First-principles data

crystal  symmetry  case  experiment  functional  remark  result
fergusonite yttrium orthoniobate  C2/c, monoclinic  -  band gap 4.4 eV (transmittance)  r²SCAN  -  calculated direct gap E_g^dir 4.31 eV
CaBi2O5  Pbca  -  -  HSE  -  calculated direct gap E_g^dir 1.67 eV
cubic ruthenium ditelluride  -  -  band gap 0.39 eV (single crystal, optical absorption)  HSE  -  calculated direct gap E_g^dir 1.01 eV; calculated E_gap with SO coupling 0.72 eV; calculated lowest direct energy gap with spin–orbit effects 0.97 eV
RbTaOI4  C2, monoclinic  -  -  HSE  -  calculated direct gap E_g^dir 1.79 eV; calculated E_gap with SO coupling 1.65 eV; calculated lowest direct energy gap with spin–orbit effects 1.65 eV
KTlOs2O8  C2/m, monoclinic  -  -  HSE  -  calculated direct gap E_g^dir 1.77 eV
Mg10Sb2Te7  Imm2, orthorhombic  -  -  HSE  -  calculated direct gap E_g^dir 2.53 eV; calculated E_gap with SO coupling 2.37 eV
AgAl(SeO3)2  Pna2_1, orthorhombic  -  -  HSE  -  calculated direct gap E_g^dir 5.00 eV; calculated E_gap with SO coupling 4.72 eV
Sr3Ga2O6  P-1, triclinic  -  -  HSE  -  calculated direct gap E_g^dir 4.36 eV
C9H14O4S  P-1, triclinic  -  -  HSE  -  calculated direct gap E_g^dir 5.60 eV; calculated E_gap with SO coupling 5.58 eV
Ga4HfSn2GeO14  P1, triclinic  -  -  HSE  -  calculated direct gap E_g^dir 4.15 eV; mass density 6.94 g cm⁻³; E_compound − E_competing phases 81 meV per atom
PaIBr6  C2/m  -  -  HSE  -  calculated direct gap E_g^dir 2.60 eV; calculated E_gap with SO coupling 2.44 eV; calculated lowest direct energy gap with spin–orbit effects 2.44 eV
BaSrLaNbO6  P222, orthorhombic  -  -  HSE  -  calculated direct gap E_g^dir 4.65 eV; calculated E_gap with SO coupling 4.64 eV
BeCN2  I-42d, tetragonal  -  -  r²SCANh  -  calculated direct gap E_g^dir 5.75 eV; mass density 2.17 g cm⁻³; E_compound − E_competing phases 70 meV per atom
Cu5Mn2O10  P-1, triclinic  -  -  r²SCAN+U  -  calculated direct gap E_g^dir 0.87 eV
BaZn2O3  Immm, orthorhombic  -  -  HSE  -  calculated direct gap E_g^dir 3.72 eV; calculated E_gap with SO coupling 3.16 eV
Tl3Ac3US8  R-3m  -  -  HSE  -  calculated direct gap E_g^dir 2.64 eV
Ga2MoO6  P4_2/mnm, tetragonal  -  -  HSE  -  calculated direct gap E_g^dir 2.00 eV; calculated E_gap with SO coupling 2.00 eV
rubidium hexachloroplumbate(IV)  Fm-3m, cubic  -  -  HSE  -  calculated direct gap E_g^dir 2.29 eV; calculated E_gap with SO coupling 2.29 eV; calculated lowest direct energy gap with spin–orbit effects 2.29 eV
Pb3O2(CO3)  Pnma, orthorhombic  -  -  HSE  -  calculated direct gap E_g^dir 3.57 eV; calculated E_gap with SO coupling 3.35 eV; calculated lowest direct energy gap with spin–orbit effects 3.45 eV
ordered Sn0.1Ge0.5Si0.4  I-4, tetragonal  -  -  HSE  -  calculated direct gap E_g^dir 1.77 eV; mass density 4.36 g cm⁻³; E_compound − E_competing phases 36 meV per atom
CsIr(PO4)2  R-3  -  -  HSE  -  calculated direct gap E_g^dir 1.20 eV
CrWO3  P2_1/c, monoclinic  -  -  HSE  -  calculated direct gap E_g^dir 1.36 eV
Pr(HSeO3)(SeO3)  Pca2_1, orthorhombic  -  -  HSE  4f levels left out  calculated direct gap E_g^dir 5.17 eV
Ag2PbCuF8  P-1, triclinic  -  -  HSE  -  calculated direct gap E_g^dir 1.96 eV; calculated E_gap with SO coupling 1.90 eV
C2H8N10  P2_1/c, monoclinic  -  -  HSE  -  calculated direct gap E_g^dir 5.75 eV; calculated E_gap with SO coupling 5.52 eV
C16H12MnN2O4  P-1, triclinic  -  -  HSE  -  calculated direct gap E_g^dir 2.68 eV
CoCr2TiO6  R3  -  -  HSE  -  calculated direct gap E_g^dir 3.67 eV
MgPaUO6  P-31c, trigonal  -  -  HSE  -  calculated direct gap E_g^dir 3.77 eV
C8H6N3NaO2  C2/c, monoclinic  -  -  HSE  -  calculated direct gap E_g^dir 4.24 eV; calculated E_gap with SO coupling 4.06 eV
Rb3Ta2AsS11  Cc, monoclinic  structure from r2SCAN with the rVV10 vdW correction  optical gap 2.21 eV (powder, electronic absorption spectroscopy)  PBE0  -  calculated direct gap E_g^dir 3.57 eV
Cs2NaLiTe2  P-4m2, tetragonal  -  -  HSE  -  calculated direct gap E_g^dir 3.12 eV; calculated E_gap with SO coupling 2.75 eV; calculated lowest direct energy gap with spin–orbit effects 2.86 eV
CaCo3O(PO4)3  P2_1/m, monoclinic  -  -  HSE  -  calculated direct gap E_g^dir 2.32 eV